orthorhombic SrGe₂F₁₁ (Ima2, #46) / r2SCAN / electron mass (along c): 2.8 m_e
ScCu6Ga6 (Immm) / r2SCAN / nearest neighbours (Cu–Cu): 2.49 Å / nearest neighbours (Cu–Ga): 2.50 Å / nearest neighbours (Ga–Ga): 2.59 Å / nearest neighbours (Sc–Ga): 2.87 Å
triclinic MgZnNiPtS₄ (P1̄, #2) / r²SCAN+rVV10 / volume: 18 Å³/atom
K2CrCl5·H2O (Pnma) / r²SCAN+U / rms displacement at 298 K (O, a): 0.144 Å / rms displacement at 298 K (O, b): 0.153 Å / rms displacement at 298 K (O, c): 0.172 Å / rms displacement at 298 K (H, a): 0.211 Å / rms displacement at 298 K (H, b): 0.182 Å / rms displacement at 298 K (H, c): 0.218 Å
AlIrF6 (R-3) / r2SCAN / bulk modulus: 53 GPa
tetragonal scandium silver carbide (Sc₃AgC) (I4/mcm, #140) / r2SCAN / colour CIELAB (L*): 74 / colour CIELAB (a*): -2 / colour CIELAB (b*): -3 / colour CIELAB (C*): 3
rhombohedral Zn₄SeS₃ (R3m, #160) / r²SCAN shifted to the HSE06 gap / calculated onset above band gap: 0.12 eV / onset of direct absorption at 10 per μm: 4.32 eV / direct absorption at 589 nm: 0.00 per μm / efficiency of an ideal solar cell 0.5 μm thick by direct absorption: 6.2 %
rhombohedral zinc vanadium oxide (Zn₃V₂O₈) (R3̄m, #166), (0001) surface plane / r2SCAN / surface ionization energy: 7.3 eV
orthorhombic hafnium vanadium nitride (HfVN₂) (Pmmn, #59) / PET-OMat-S (machine-learned potential) (remark: not the ground state) / lowest optical phonon at the zone centre (negative if imaginary): -213.8 cm⁻¹
SrCuGaF6 (C2) / r²SCAN with spin–orbit coupling / valence spin splitting: 0.00 meV / conduction spin splitting: 0.00 meV
ZnSn₀.₆₂₅Ge₀.₃₇₅P₂ (I4̄2d, #122), substitutionally disordered alloy / r2SCAN / mean nearest neighbour distances (Sn–P): 2.51 Å / mean nearest neighbour distances (Ge–P): 2.36 Å
I-42d CdSiAs2(101) on Fm-3m MgO(100) / r²SCAN+rVV10 / work of separation: 0.28 J/m² / shortest distance across: 2.45 Å / interface dipole: 0.71 eV
tetragonal Au₂GaBS₄ (I4̄, #82) / r²SCAN+D4 (remark: doubtful) / mean electronic relative permittivity: 8.982 / long-wavelength refractive index (mean over directions): 2.997
tetragonal lanthanum scandium thallium nitride (LaSc₂TlN) (P4/mmm, #123) / r2SCAN / calculated band gap: 0.0 eV
tetragonal intermetallic HfTiNbAu (P4mm, #99) / r2SCAN / unscreened plasma energy of free electrons: 5.09 eV / least unscreened plasma energy over polarisations: 4.21 eV / lowest plasmon: 13.34 eV / plasmonic quality −ε1/ε2 at 633 nm: 0.22 / sunlight absorbed by an opaque piece: 38 % / daylight through a 10 nm film: 25 %
51R-SiC, neutral Si vacancy (V_Si) / r2SCAN / change of the net moment by a vacancy: 0.00 μB
tetragonal Zr₂CO (P4mm, #99) / r2SCAN / density of states within about 0.4 eV of the Fermi level: 0.303 states/eV per atom
zinc-blende AlAs (F-43m), at 6 GPa / LDA / volume: 21 Å³/atom [experimental value: AlAs (F-43m) at ambient pressure: volume = 22.67 Å³/atom (diffraction)]
trigonal strontium vanadium oxide (SrV₂O₆) (P3̄1m, #162) / r2SCAN / bulk modulus: 110 GPa
BaSi2O5 (Pnma), neutral Ba vacancy, Ba-rich / r2SCAN / unrelaxed formation energy: 12.54 eV / change of net moment: 2 μB
tetragonal intermetallic Rh₂ZrSn (I4/mmm, #139) / r2SCAN / unscreened plasma energy of free electrons: 2.85 eV / least unscreened plasma energy over polarisations: 2.01 eV / lowest plasmon: 14.33 eV / sunlight absorbed by an opaque piece: 49 % / daylight through a 10 nm film: 16 % / width of hyperbolic range: 0.02 eV
monoclinic Ir₄SbAs₃Te₄ (Cm, #8) / PBEsol / mean distance from As to its 4 nearest neighbours: 2.555 Å / mean distance from Sb to its 4 nearest neighbours: 2.638 Å
NiAs-type BaO (P6₃/mmc, #194), F-on-O substitution (F_O) / r²SCAN with HSE06 band edges (remark: further charges may be stable) / transition level above valence band (+1/0): 3.79 eV / transition level below conduction band (+1/0): 0.02 eV
BaSrIr2Si2 (P4mm) / r²SCAN+rVV10 / formation energy: -0.8 eV/atom
orthorhombic intermetallic NaCuSn₂ (Cmcm, #63) / r2SCAN / formation energy: -0.1 eV/atom
C14H32N2O8P2 (P-1) / r²SCAN+rVV10 / elastic constant (C45): -0.1 GPa / elastic constant (C46): 0.8 GPa / elastic constant (C56): 2.0 GPa
tetragonal intermetallic V₃Al (P4/mmm, #123) / LDA / density of states within about 0.4 eV of the Fermi level: 0.840 states/eV per atom
Ba2NiRuGa6 (R-3m) / r2SCAN / volume: 21 Å³/atom
clinopyroxene NaGe₂VO₆ / HSE06 / electronic permittivity: 3.39 / refractive index: 1.84 / birefringence: 0.056 / reflectance below the gap: 0.087 / electronic polarisability: 12.2 Å³ per formula unit
monoclinic PtTa₂S₄Se₂ (C2/m, #12) / r²SCAN+D3(BJ) / density of states within about 0.2 eV of the Fermi level: 0.154 states/eV per atom
tetragonal intermetallic Y₂Ag₃ZnAl₄ (P4̄m2, #115) / r2SCAN / electrons per atom (filled shells, Y 4d): 2.1 / band centre from the Fermi level (filled shells, Y 4d): -1.95 eV / electrons per atom (filled shells, Ag 4d): 9.7 / band centre from the Fermi level (filled shells, Ag 4d): -5.81 eV / electrons per atom (filled shells, Zn 3d): 9.9 / band centre from the Fermi level (filled shells, Zn 3d): -7.54 eV
triclinic intermetallic ScPd₄Au₅ (P1̄, #2) / r2SCAN / mean Bader charge (Sc): 1.71 e / mean Bader charge (Pd): -0.13 e / mean Bader charge (Au): -0.24 e